Crystal  Space group  Method  Result  experimental value
trigonal lead metatantalate  P3̄1m  hybrid DFT (HSE06)  calculated least direct gap 4.34 eV  -
LaBiTe  Pnma  hybrid DFT (HSE06)  calculated least direct gap 0.79 eV  -
orthorhombic CuLuPbS₃  Cmcm  hybrid DFT (HSE06)  calculated least direct gap 2.64 eV  -
YAlF6  R-3  r²SCAN0  calculated least direct gap 11.15 eV; density 3.30 g/cm³; energy above competing phases 41 meV/atom  -
orthorhombic CrSe₃Th  Pnma  hybrid DFT (HSE06)  calculated least direct gap 1.82 eV  -
orthorhombic magnesium tungstate  Cmcm  hybrid DFT (HSE06)  calculated least direct gap 6.36 eV  MgWO4 (P2/c): band gap = 4.95 eV (77 K, excitation threshold of thermally stimulated luminescence)
tetragonal BeC₂Li₂N₄  P4₂/nnm  hybrid DFT (HSE06)  calculated least direct gap 5.49 eV; density 1.58 g/cm³  -
rhombohedral BeS₂Zn  R3m  r²SCAN+rVV10  calculated least direct gap 3.85 eV  -
orthorhombic InN₄TaTi  Ima2  hybrid DFT (HSE06)  calculated least direct gap 1.71 eV  -
half-Heusler RhSnTa  -  hybrid DFT (HSE06)  calculated least direct gap 2.10 eV  -
LiBaLuF6  P312  hybrid DFT (HSE06)  calculated least direct gap 8.83 eV  -
rhombohedral trilithium heptaphosphide  R3c  hybrid DFT (HSE06)  calculated least direct gap 3.06 eV  -